Within PBEsol+DMFT, strontium molybdate(IV) (SrMoO3) (Imma) (under uniaxial strain of +0.75% in the [001] direction) is found to have a Sommerfeld constant of 6.100 mJ/(mol K²). Experiment gives SrMoO3 (Imma) a Sommerfeld coefficient of 7.9 mJ/(mol K²) (roughly, from the heat capacity, on single crystals).
Within PBEsol+DMFT, Co4 Hf1 Ru1 (F-43m) is found to have a Sommerfeld constant of 77.22 mJ/(mol K²).
A (10-10) film of LaScPd2Ga2 (about 12 Å thick, with Zn for the outermost Ga) was studied in PBEsol+DMFT, where its Sommerfeld constant equals 9.978 mJ/(mol K²).
CoSn (P63/mmc) was studied in PBEsol+DMFT, where its Sommerfeld constant equals 5.444 mJ/(mol K²).
C1 N3 Ti2 V2 (Cmmm) was studied in PBEsol+DMFT, where its Sommerfeld constant equals 15.488 mJ/(mol K²).
Ge1 Mo1 O2 (C2/m) (-1% (010) biaxial strain) was studied in PBEsol+DMFT, where its Sommerfeld constant equals 3.028 mJ/(mol K²).
The (001) surface of Ti5C4O (Immm) (7.6 Å film) was studied in PBEsol+DMFT, where its Sommerfeld constant equals 6.42 mJ/(mol K²).
Co1 Pd3 Ti8 (P4/mmm) was studied in PBEsol+DMFT, where its Sommerfeld constant equals 28.06 mJ/(mol K²).
Co8 Mo1 (I4/mmm) was studied in PBEsol+DMFT, where its Sommerfeld constant equals 71.838 mJ/(mol K²).
Within PBEsol+DMFT, titanium ditelluride (TiTe2) (C2/m) is found to have a Sommerfeld constant of 3.912 mJ/(mol K²).
Hf1 Ni6 Sb1 (P4/mmm) was studied in PBEsol+DMFT, where its Sommerfeld constant equals 9.608 mJ/(mol K²).
Within PBEsol+DMFT, Ti3Ge (Pm-3n) is found to have a Sommerfeld constant of 17.652 mJ/(mol K²).
Within PBEsol+DMFT, Cu2 Li3 Ni7 (Pmm2) is found to have a Sommerfeld constant of 80.02 mJ/(mol K²).
orthorhombic dichromium boride (Cr2B) was studied in PBEsol+DMFT, where its Sommerfeld constant equals 8.427 mJ/(mol K²). As measured, it has a Sommerfeld coefficient of 11.1 mJ/(mol K²) (from 2 to 10 K, from the heat capacity, on a polycrystal).
Ge4 Ni4 Zr3 (Immm) was studied in PBEsol+DMFT, where its Sommerfeld constant equals 9.40 mJ/(mol K²).
Within PBEsol+DMFT, Hg1 Pd1 Zr4 (P4/mmm) is found to have a Sommerfeld constant of 11.898 mJ/(mol K²).
B2 La2 N2 Pd1 Rh1 (P-4m2) was studied in PBEsol+DMFT, where its Sommerfeld constant equals 5.536 mJ/(mol K²).
nickel carbodiimide (NiCN2) (P6_3/mmc) (fixed PbCN2 cell) was studied in PBEsol+DMFT, where its Sommerfeld constant equals 12.316 mJ/(mol K²).
Within PBEsol+DMFT, the C3 Fe1 La3 (001) surface (Cmcm) (8.2 Å thin film) is found to have a Sommerfeld constant of 24.808 mJ/(mol K²).
Nb1 S6 Ti1 V1 (Cm) (under uniaxial strain of -2.25% in the [010] direction) was studied in PBEsol+DMFT, where its Sommerfeld constant equals 23.751 mJ/(mol K²).
Within PBEsol+DMFT, C2 N2 Nb1 V1 Zr2 (Pmm2) (1/1 superlattice) is found to have a Sommerfeld constant of 5.800 mJ/(mol K²).
Mg6 Nb1 Pb3 Ti2 (C2/m) was studied in PBEsol+DMFT, where its Sommerfeld constant equals 26.89 mJ/(mol K²).
Within PBEsol+DMFT, VRhAs (Pnma) is found to have a Sommerfeld constant of 19.083 mJ/(mol K²).
Cr6CoRh (P-4m2) (2 + 2 superlattice) was studied in PBEsol+DMFT, where its Sommerfeld constant equals 51.272 mJ/(mol K²).